compound, space group, system, method, computed band gap [eV], measured
YLu, P-6m2, 3 + 3 superlattice, WC, 0.00, -
monoclinic Ga2 O6 Ti7, C2/m, -, r2SCAN, 0.00, -
C6H4Br2, P21/c, -, HSE06, 4.76, -
Ta3Mo, I4/mmm, "(100) surface, 11.5 Å film", HSE06, 0.00, -
CrB-type VB, Cmcm, -2.25% strain applied along the [100] axis, HSE06, 0.00, "unstrained VB (Cmcm): band gap = 0 eV (metallic, no gap)"
monoclinic Al1 S6 Ti3, C2/c, -, HSE06, 1.03, -
CdCr₂S₄ thiospinel, -, using the r²SCAN-relaxed structure, r²SCANh, 2.02, "optical gap = 1.57 eV (spinel, absorption edge)"
Sr2TiPbO6, R-3, -, CAM-B3LYP, 6.29, -
cubic Bi1 K3 Te4, I4̄3m, at the lattice parameters of K₃SbTe₄, r²SCAN0, 1.01, -
Cd2MnI5Cl, Cm, "+3% uniaxial strain along [100], other dimensions held", DSH, 4.00, -
TlPbRhF6, P-31c, -, HSE06, 3.88, -
trigonal Cu1 O56 P16 Tl31, P3, -, HSE06, 3.06, -
In2Al4N3Sb3, Cm, -, HSE06, 0.00, -
monoclinic As1 Li2 P1 Zn2, Cm, -, PBEsol, 0.85, -
half-Heusler LiAlGe, -, -, r2SCAN, 0.30, -
trigonal As1 Ga1 Se1, P3m1, -, HSE06, 1.39, -
rhombohedral Ba1 Mg1 O8 S2, R3̄, -, HSE06, 8.16, -
cubic F3 Ge1, Fm3̄m, -, SCAN+rVV10, 4.09, -
rock-salt YSb, Fm3̄m, "(001) surface plane, 18.4 Å thick layer", r²SCAN+rVV10, 0.00, -
monoclinic Al3 Cr1 O6, Pc, -, GW (G₀W₀@r²SCAN), 5.05, -
triclinic CH₃F₂NOS, P1̄, external pressure of 0.5 GPa, HSE06+D3, 7.01, -
cubic Co4 Cu1 Zr1, F4̄3m, spin arrangement: tetrahedral, HSE06, 0.00, -
orthorhombic Al5 Ti3, Cmmm, -, HSE06, 0.00, -
monoclinic Ga2 S3, C2/m, -, r²SCAN+rVV10, 1.64, Ga2 S3 (Cc): band gap = 2.8 eV
rhombohedral B1 Be2 F2 K1 O3, R32, -, HSE06, 8.39, optical gap = 8.43 eV (UV absorption edge)
tetragonal ordered Ge₀.₂₅Si₀.₇₅, P4̄m2, -, GW (G₀W₀@r²SCAN), 1.07, -
cubic Co6 Si2 Zr3, Im3̄m, -, r2SCAN, 0.00, -
tetragonal Hf1 N2 Zn1, I4₁/amd, -, HSE06, 2.04, -
trigonal Mo1 O8 Tl1 W2, P3̄m1, -, HSE06, 2.70, -
orthorhombic Ga1 O4 V1, Cmcm, -, r²SCAN0, 5.77, -
tetragonal Co1 Fe2 N1 Ni1, P4/mmm, -, r2SCAN, 0.00, -
trigonal H1 In1 Sn1 Sr1, P3m1, -, r²SCAN+rVV10, 0.66, -